Nb
Ionization energy: 6.76 eV

Mo
Ionization energy: 7.09 eV

Tc
Ionization energy: 7.12 eV

Ru
Ionization energy: 7.36 eV

Rh
Ionization energy: 7.46 eV

Pd
Ionization energy: 8.34 eV

Ag
Ionization energy: 7.58 eV

Cd
Ionization energy: 8.99 eV

In
Ionization energy: 5.79 eV

Sn
Ionization energy: 7.34 eV